First-principles data

Within hybrid DFT (HSE06), RbCaSbI6 in P312 (+0.75% biaxial strain in the (0001) plane) is found to have a calculated E_gap of 3.25 eV.
BiSe2 (bismuth diselenide) in C2/m was studied in hybrid DFT (HSE06), where its calculated E_gap equals 1.24 eV.
YAgSe2 in P2_12_12_1 was studied in GW (G0W0 from r2SCAN), where its calculated E_gap equals 2.36 eV.
Within hybrid DFT (HSE06), Cs3RbCd2Ge2 in Pm is found to have a calculated E_gap of 0.61 eV.
Within hybrid DFT (HSE06), C8H7Cl2N3S in P-1 is found to have a calculated E_gap of 2.93 eV.
Within HSE06 with spin-orbit coupling, Cu2MgTe2 in P-3m1 is found to have a calculated E_gap of 0.74 eV.
Within DFT (PBEsol), ScTi5W2Zn4 in I4/mmm is found to have a calculated E_gap of 0.00 eV.
Within DFT (LDA), Hf2ZrGeO8 in I-42m is found to have a calculated E_gap of 4.21 eV.
Experiment gives Rb2Cu2TiS4 (P42/mcm) a band gap of 2.19 eV (optical absorption). Rb2Cu2TiS4 in P4_2/mcm was studied in optB86b-vdW, where its calculated E_gap equals 1.62 eV.
Within DFT (r2SCAN), RbO2Cl in Cmcm (+1.8% shear strain between [001] and [100]) is found to have a calculated E_gap of 2.88 eV.
UNi5 in F-43m was studied in DFT (r2SCAN), where its calculated E_gap equals 0.00 eV.
Experiment gives In2Ge2O7 (C2/m) a band gap of 4.43 eV. Within G0W0 with spin-orbit coupling, thortveitite-type indium germanate in C2/m is found to have a calculated E_gap of 4.81 eV.
Within hybrid DFT (HSE06), LaYO2I2 in P4mm is found to have a calculated E_gap of 4.41 eV.
Within hybrid DFT (HSE06), Ba5Y8Ni4O21 in I4/m is found to have a calculated E_gap of 3.38 eV.
Within hybrid DFT (HSE06), CsMnRu2O8 in P-1 is found to have a calculated E_gap of 1.80 eV.
CsOH (cesium hydroxide) in Cmc2_1 was studied in rVV10, where its calculated E_gap equals 3.61 eV.
Within hybrid DFT (HSE06), RbLuP2S6 in P-1 is found to have a calculated E_gap of 3.64 eV.
ZnCd3Se4 in P-43m was studied in DD-RSH-CAM, where its calculated E_gap equals 1.91 eV.
Within optB88-vdW, Cr3Au5 in Cmmm (remark: not the ground state) is found to have a calculated E_gap of 0.00 eV.
the Ag2GeSSe2(010) surface in Cmc2_1 (3.6 Å film) was studied in DFT (PBEsol), where its calculated E_gap equals 1.25 eV.
K2MgP2S6 in P2_1/c was studied in DD-r2SCANH, where its calculated E_gap equals 5.17 eV.
AgZnSH in R-3m was studied in optB88-vdW, where its calculated E_gap equals 1.44 eV.
Within DFT (r2SCAN), SrIn4 in I4/mmm is found to have a calculated E_gap of 0.00 eV.
Within DFT (r2SCAN), Ca5Au2Ga2 in Cmce is found to have a calculated E_gap of 0.00 eV.
As measured, CrTe (P63/mmc) has a band gap of 0 eV (B8_1 (NiAs type), metallic, no gap). Within DFT (r2SCAN), NiAs-type chromium monotelluride in P6_3/mmc is found to have a calculated E_gap of 0.00 eV.
In4Se3S in P3m1 was studied in HSE06@PBE, where its calculated E_gap equals 1.11 eV.
BaSrCuAsO in Pm (Pm order with 57% unlike pairs) was studied in hybrid DFT (HSE06) (remark: doubtful: a label or description may not fit the structure that was computed), where its calculated E_gap equals 1.26 eV.
Pt3ZnPbSb in Amm2 was studied in hybrid DFT (HSE06), where its calculated E_gap equals 0.00 eV.
Within hybrid DFT (HSE06), Y3Ag3TiSe8 in R-3m is found to have a calculated E_gap of 1.38 eV.
Within hybrid DFT (HSE06), K2SnP2 in Ibam is found to have a calculated E_gap of 2.16 eV.
Within hybrid DFT (HSE06), CSe2 in P63/mmc is found to have a calculated E_gap of 0.00 eV.
When PbO (α-PbO litharge, tetragonal, P4/nmm) is measured, the band gap is 1.92 eV. Within G0W0 with spin-orbit coupling, PbO in Pmc21 is found to have a calculated E_gap of 2.73 eV.